Task: estimate the optB86b-vdW result for PuSe₂ in P4/nmm (biaxial ε_∥ = +1.5%, (001) plane).
Answer: computed energy gap 0.0 eV

Q: What does r²SCAN give for CsCu₃TiS₄ in P2₁/m?
A: The E above hull is 9 meV atom⁻¹, the cohesive energy E_c is 4.20 eV atom⁻¹ and the ρ_calc is 4.09 g/cm^3.

Q: What does r²SCAN give for Zn₂BeO₃ in Imm2?
A: The mean atomic volume is 10 A^3/atom.

Task: estimate the r2SCAN+rVV10 result for Sr₂CaZn₂Ge₂ in R3̄m.
Answer: ΔE_f -0.5 eV atom⁻¹

Q: What does r2SCAN+U+rVV10 give for WF5 in C2/c?
A: The ΔE_f is -2.7 eV atom⁻¹.
In experiments on WF5 (C2/m), the formation enthalpy is -1457 kJ/mol (alkaline hydrolysis calorimetry).

Task: estimate the r²SCAN result for CePd₆Bi in P4/mmm.
Answer: ρλ figure of merit along the worst transport axis 46.6 ×10⁻¹⁶ Ω m²

Q: What does r²SCAN give for Sc₄NiZnGa₂ in R3̄m?
A: The mean atomic volume is 18 A^3/atom.

Task: estimate the r²SCAN result for Mn2CoPt5 in Pbam.
Answer: zz component of the Mn electric-field-gradient tensor in its principal axis system -0.82 ×10²¹ V/m², Mn-site field-gradient asymmetry parameter 0.34, magnitude of C_Q(Mn) 6.56 MHz, highest NQR transition frequency for Mn 1.93 MHz, zz component of the Co electric-field-gradient tensor in its principal axis system 4.75 ×10²¹ V/m² and Co-site field-gradient asymmetry parameter 0.90

Q: What does r2SCAN with HSE06 band edges give for a S vacancy in LiAg₂PS₄ in I4̄2m (growth conditions most conducive to defect formation)?
A: The defect formation enthalpy with the Fermi energy at midgap is 1.39 eV.

Task: estimate the PBEsol result for AgAuCuSbTe4 in P222.
Answer: bulk modulus B_0 51 GPa

Task: estimate the HSE06 with spin–orbit coupling result for the Al₀.₆₈₇₅Ga₀.₃₁₂₅As₀.₃₇₅P₀.₆₂₅/Al₀.₂₅Ga₀.₇₅As₀.₅₆₂₅P₀.₄₃₇₅ interface, (001) orientation, at the in-plane lattice constant of AlP.
Answer: CBO (Al₀.₂₅Ga₀.₇₅As₀.₅₆₂₅P₀.₄₃₇₅ relative to Al₀.₆₈₇₅Ga₀.₃₁₂₅As₀.₃₇₅P₀.₆₂₅) 0.264 eV, VBO (Al₀.₆₈₇₅Ga₀.₃₁₂₅As₀.₃₇₅P₀.₆₂₅ relative to Al₀.₂₅Ga₀.₇₅As₀.₅₆₂₅P₀.₄₃₇₅) -0.367 eV, computed energy gap of Al₀.₆₈₇₅Ga₀.₃₁₂₅As₀.₃₇₅P₀.₆₂₅ 1.945 eV and computed energy gap of Al₀.₂₅Ga₀.₇₅As₀.₅₆₂₅P₀.₄₃₇₅ 1.843 eV

Q: What does r²SCAN give for Y₆Pd₂In in Immm?
A: The Y 4d projected DOS at the Fermi level (states/eV per Y atom) is 0.74, the Pd 4d projected DOS at the Fermi level (states/eV per Pd atom) is 0.084, the In 5s projected DOS at the Fermi level (states/eV per In atom) is 0.025 and the In 5p projected DOS at the Fermi level (states/eV per In atom) is 0.25.